First-principles data

[HSE06, on the structure from r2SCAN+U, of the electrons alone, at long wavelengths] calcio-olivine (dicalcium silicate): index of refraction calculated with HSE06 = 1.648, HSE06 birefringence = 0.021; vs measured: refractive index = 1.642 (powder, at 589 nm, least principal value, petrographic microscope), size of the birefringence = 0.012 (γ)
[HSE06, on the structure from r2SCANh, of the electrons alone, at long wavelengths] cubic lead zirconate: index of refraction calculated with HSE06 = 2.392, HSE06 birefringence = 0.000; vs measured: PbZrO3 (Pbam): refractive index = 2.16 (at 589 nm, least principal value)